monoclinic C18H12Br2O2 (P2_1) by r2SCAN → r2SCAN E_g w/o SOC 2.03 eV
orthorhombic carbon ditelluride (Pbcn) by evGW0@r²SCAN → calculated direct gap E_g,dir 2.497 eV
2H-molybdenum disulphide, substitutional manganese impurity at the molybdenum site (MnMo) by r²SCAN+rVV10 with HSE06 band edges → zero-phonon line (ZPL) for hole capture at q = -1 0.83 eV, Franck–Condon relaxation energy on hole trapping by the -1 charge state 0.08 eV, peak photon energy emitted if hole capture by the -1 charge state is radiative 0.75 eV, spectral width of the emission at room temperature (h⁺ capture, initial q = -1) 0.15 eV
In2SiS3 (P-1) by r²SCAN+rVV10 (remark: without LO-TO splitting) → highest phonon wavenumber at q = 0 (without LO–TO splitting) 571 cm^-1
rhombohedral ZnAg7F12(23-52) surface (R-3), outermost layer F (out of Ag3ZnF4), subsurface F, F, Ag2F2, Ag3ZnF3 (out of Ag3ZnF4) and Ag2F2 by r2SCAN → surface energy 0.3 J/m²
orthorhombic GaZr2P (Cmcm) by r2SCAN → C44 36.8 GPa, C55 131 GPa, C66 44.9 GPa
monoclinic HfEr2Cs2Te6 (C2/m) by r²SCAN+rVV10 → hole effective mass along b 0.31 m0, m_h* (∥ a) 0.31 m0, hole effective mass perpendicular to the ab plane 11 m0
tetragonal zinc thiogallate (P-42m), substitutional fluorine impurity at the sulfur site (FS) by HSE06 (remark: further charges may be stable) → (+/−) CTL above the VBM 2.38 eV, (+/−) CTL below the CBM 0.80 eV
orthorhombic SnIn2O5 (Pnma), temperature: 300 K by r2SCAN → median free path of the heat carriers 19 nm, median phonon group velocity (heat-carrying modes) 2.9 km/s, thermal-conductivity-weighted median phonon lifetime 5.7 ps
rhombohedral Ga4B3P7 (R3) by PBEsol → ΔH_f -0.3 eV per atom
half-Heusler NiMnSb by r2SCAN → ΔH_f -0.4 eV per atom
HfS2(0001)/InSe(0001) [P-6m2] by r²SCAN+rVV10 → work of separation (WoS) 0.24 J/m², closest atomic contact across the interface 3.52 Å, potential step due to the interface dipole 0.10 eV
orthorhombic Sn4CuK3(110) surface (Pmmn) by r2SCAN → valence band maximum below the vacuum level 2.6 eV
rhombohedral Sc3MnNa4Te8 (R-3m) by r²SCAN+rVV10 → volume 28 Å³/atom
monoclinic magnesium aluminum oxide (Cm) by r2SCAN → volume 9 Å³/atom; vs experimental value: MgAl2O4 (Fd-3m): volume = 9.42 Å³/atom (diffraction)
bcc lanthanum, at 2 GPa by HSE06 → calculated band gap E_g 0.0 eV; vs experimental value: La (γ, Im-3m) at ambient pressure: band gap = 0 eV (metallic, no gap)